Computed values

1. La3Pd4Si2 (C2/m): DFT (r2SCAN) states at the Fermi level 0.76 per eV per atom
2. ScAu4 (I4/m): hybrid DFT (HSE06) formation energy -0.58 eV/atom; vs experimental value: formation enthalpy -286.5 kJ/mol (high-temperature direct synthesis calorimetry)
3. D03 Fe3Ga, strained +2.25% in shear between [001] and [110]: DFT (PBEsol) net magnetic moment 1.47 μB/atom
4. Ag3Sn (I4/mmm): PBEsol with spin–orbit coupling superconducting temperature at other mu star (0.10) 0.24 K, superconducting temperature at other mu star (0.16) 0.00 K
5. RbAuBr2Cl2 (C2/c), 300 K: r2SCAN+rVV10 median free path (heat carriers) 6.0 nm, median speed (heat carriers) 1.2 km/s, median lifetime (heat carriers) 4.6 ps
6. Hf2CrN3 (Immm), neutral H_i defect, 30-atom host supercell, chemical potentials taken from the elemental phases: SevenNet-l3i5 (machine-learned potential) formation energy 0.58 eV
7. LaZnGa6 (P4/mmm): DFT (r2SCAN) resistivity at 300 K (a) 12 μΩ cm, resistivity at 300 K (c) 59 μΩ cm
8. ordered ZrSe0.5S1.5 (C2/m), H_i defect, in the growth environment that most promotes this defect: r2SCAN+rVV10 with HSE06 band edges (remark: further charges may be stable) formation energy with Fermi level at valence band top (charge +1) 0.08 eV, formation energy with Fermi level at valence band top (charge -1) 2.60 eV
9. Ba3GeS5 (P-43m): r2SCAN+D3(BJ) (remark: doubtful: it includes the strain energy of another functional's geometry) formation energy -1.86 eV/atom
10. cinnabar-type mercury selenide: r2SCAN+rVV10 thermal expansion at 300 K (a) 17.6 ppm/K, thermal expansion at 300 K (b) 17.6 ppm/K, thermal expansion at 300 K (c) 21.0 ppm/K; vs experimental value: HgSe (sphalerite, F-43m): linear thermal expansion coefficient 5.46 10⁻⁶/K (300 K)
11. Zr2Ga (I4/mcm), neutral Zr vacancy, Zr-rich: DFT (r2SCAN) (remark: ends as Ga on Zr's site beside a vacancy of Ga) unrelaxed formation energy 4.01 eV, change of net moment 0.0 μB
12. C8H5KO4 (Pca21): r2SCAN+rVV10 calculated layer band gap 3.84 eV, calculated layer least direct gap 3.85 eV
13. Ta2As (P-62m): hybrid DFT (HSE06) formation energy -0.43 eV/atom
14. MgPd4Zn2Ga (P4/mmm), neutral v_Zn defect (next to 4 Ga and 8 Pd), cell size N_atoms = 32: DFT (r2SCAN) density of states within about 0.4 eV of the Fermi level 0.275 states/eV per atom
15. ScZrN2 (R-3m): DFT (r2SCAN) formation energy -2.10 eV/atom
16. MgP2 (Cmce): DFT (r2SCAN) vibrational free energy (50 K) 47 meV/atom, vibrational free energy (100 K) 45 meV/atom, vibrational free energy (200 K) 33 meV/atom, vibrational free energy (298 K) 12 meV/atom, vibrational free energy (600 K) -92 meV/atom, vibrational free energy (1000 K) -289 meV/atom
17. Co2P3O10 (P-1): r2SCAN+U shear modulus 23.8 GPa, Young's modulus 60.9 GPa, Poisson ratio 0.28, density 2.73 g/cm³, hydrostatic bulk modulus 42.7 GPa, universal anisotropy index 1.5
18. a-Ge23Se47Te30: r2SCAN+rVV10 (remark: a learned potential made the glass) harmonic heat capacity (100 K) 0.195 J/(g K), harmonic heat capacity (150 K) 0.229 J/(g K), harmonic heat capacity (200 K) 0.245 J/(g K), harmonic heat capacity (250 K) 0.253 J/(g K), harmonic heat capacity (300 K) 0.258 J/(g K), harmonic heat capacity (400 K) 0.264 J/(g K)
19. Co2Ge3 (C2/c): DFT (r2SCAN) largest spin moment within a sphere 0.20 μB
20. Sc2Pd4ZnIn (R-3m): r2SCAN-L density of states within about 0.4 eV of the Fermi level 0.541 states/eV per atom
21. YHfF7 (P21): DFT (r2SCAN) field gradient Vzz (Y) 4.57 ×10²¹ V/m², field gradient's asymmetry (Y) 0.56, field gradient Vzz (Hf) 4.67 ×10²¹ V/m², field gradient's asymmetry (Hf) 0.99, quadrupole coupling size (Hf) 380 MHz, highest NQR line (Hf) 72.9 MHz
22. Sb2OSeS (C2/m): r2SCAN+rVV10 (remark: without LO-TO splitting) highest zone-center phonon frequency 610 cm-1
23. Ra4Pd (P2/m): r2SCAN+rVV10 permittivity at 633 nm (ε1) -5.4, permittivity at 633 nm (ε2) 12
24. Sr7CaRh2O12 (R32): DFT (r2SCAN) net magnetic moment 0.09 μB/atom
25. Ca2Mg3Ga (Cm): DFT (r2SCAN) volume 27.0 Å³/atom
26. NaBa2LaF8 (I-4m2): DFT (r2SCAN) energy above hull 44 meV/atom, cohesive energy 5.39 eV/atom, density 4.61 g/cm³
27. Rb2ZnPo2 (Ibam): DFT (r2SCAN) hole mass (harmonic mean over directions) 0.742 m_e
28. TiVIrAl (F-43m): DFT (r2SCAN) bulk modulus 193 GPa
29. BaPt(PO4)2 (C2/m), conduction-band electrons: HSE06 with spin–orbit coupling Seebeck coefficient at 600 K (doping 1e+18 per cm³) -755 μV/K, Seebeck coefficient at 600 K (doping 1e+19 per cm³) -557 μV/K, Seebeck coefficient at 600 K (doping 1e+20 per cm³) -358 μV/K, Seebeck coefficient at 600 K (doping 1e+21 per cm³) -160 μV/K
30. Ag2AsPSe4(1-10) surface (P1), terminated by Ag over Se, from the bulk band edges: hybrid DFT (HSE06) surface electron affinity 3.75 eV
31. diamond-cubic Ge (Fd-3m), Al on Ge's site next to interstitial Li: hybrid DFT (HSE06) net spin moment (charge 0) 0 μB
32. Zr2FeGe (P21/m): r2SCAN+rVV10 density of states within about 0.2 eV of the Fermi level 0.621 states/eV per atom